DFT results

r²SCAN+rVV10 gives Rh(111) deposited on Al2O3(01−12) (corundum structure) (remark: this method failed a lab check: a work of adhesion's change between two substrates) a work of separation of 1.53 J/m², a work of adhesion (at most twice the metal's surface energy) of 1.53 J/m² and a contact angle of 115 degrees.

DFT (r2SCAN) predicts that MnNiP (manganese nickel phosphide) in Pnma has a field gradient Vzz (Mn) of 1.85 ×10²¹ V/m², a field gradient's asymmetry (Mn) of 0.71, a quadrupole coupling size (Mn) of 14.7 MHz, a highest NQR line (Mn) of 4.09 MHz, a field gradient Vzz (Ni) of 1.77 ×10²¹ V/m² and a field gradient's asymmetry (Ni) of 0.16.

DFT (r2SCAN) gives Sc6In2O (scandium indium oxide) in Fm-3m a density of 4.715 g/cm³, a mean distance to the nearest neighbour of 2.435 Å, a lattice constant a of 8.988 Å and a mean distance from the Sc site to its first shell of neighbours of 2.222 Å.

r²SCAN+U predicts that CoSb2O6 in P4_2/mnm has a shear modulus of 98.4 GPa, a Young's modulus of 254 GPa, a Poisson ratio of 0.29, a density of 6.50 g/cm³, a hydrostatic bulk modulus of 196 GPa and a universal anisotropy index of 1.3.

hybrid DFT (HSE06) predicts that the Zn-Zn pair (ZnSn–ZnSn) in tetragonal rutile SnO2 (remark: the host may rearrange around Zn_Sn–Zn_Sn(+2); the host may rearrange around Zn_Sn(+2)) has a binding energy (positive if they attract) (Fermi level at the valence band's top) of 1.05 eV.

r²SCAN with HSE06 band edges predicts that a Mg-for-Ga substitution (MgGa) in CuAu-ordered Ga0.5Al0.5As (in the growth regime where the defect forms most readily) has a formation energy with Fermi level at valence band top (charge 0) of 1.16 eV and a formation energy with Fermi level at valence band top (charge -1) of 1.20 eV.

DFT (r2SCAN) gives PS3F in Pc a powder d of 15.9 pm/V, a largest d with pump and harmonic polarised alike of 37.9 pm/V and a Miller ratio of 0.633 pm/V.

DFT (r2SCAN) predicts that the Th-Rh compound Th7Rh3 in P6_3mc has a lattice constant a of 10.009 Å and a lattice constant c of 6.302 Å. In the lab, Th7Rh3 (P63mc) shows a = 10.028, c = 6.293 Å (diffraction).

r²SCAN with HSE06 band edges gives a Li interstitial (Li(i)) in B1 KH (atomic chemical potentials pinned by the products of host decomposition) a formation energy with Fermi level in mid gap of 0.10 eV.

DFT (r2SCAN) predicts that the (10-10) facet of Sc-Hf-Au-Ga compound ScHfAu2Ga2 in P-6m2 (terminated by half a layer of Au, with 2 Ga beneath and, on the other side, terminated by half a layer of Au, with ScHf beneath) has a mean surface energy of 1.75 J/m² and a mean tensile surface stress averaged over directions of 2.1 N/m.

DFT (r2SCAN) predicts that AuSc4N3 (gold scandium nitride) in P6_3/mmc has a wavelength (dip in reflectance) of 470 nm and a reflectance (dip in reflectance) of 17 %.

r²SCAN + spin-orbit coupling gives p-type carriers in SrGeV2O8 in C2/c a highest power factor over relaxation time (300 K) of 10 ×10¹⁰ W/(m K² s), a highest power factor over relaxation time (600 K) of 15 ×10¹⁰ W/(m K² s) and a highest power factor over relaxation time (900 K) of 16 ×10¹⁰ W/(m K² s).

DFT (r2SCAN) gives K2NaRhI4Br2 in C2/m a lowest optical phonon at the zone centre (negative if imaginary) of -30.82 cm⁻¹, a mean electronic relative permittivity of 3.634 and a long-wavelength refractive index (mean over directions) of 1.906.

r²SCAN+rVV10 predicts that Rb3Y3NpSe8 (rubidium yttrium neptunium selenide) in R-3m has a magnetic moment of 0.00 μB/atom.

DFT (r2SCAN) gives the Sc-Ga-Bi compound Sc10Ga3Bi3 in P-62m a states at the Fermi level of 0.56 per eV per atom.

DFT (r2SCAN) predicts that AgAlSi3O8 in P-1 has an elastic constant (C24) of -19.2 GPa, an elastic constant (C25) of -6.6 GPa, an elastic constant (C26) of -7.6 GPa, an elastic constant (C34) of -15.5 GPa, an elastic constant (C35) of -8.1 GPa and an elastic constant (C36) of -3.6 GPa.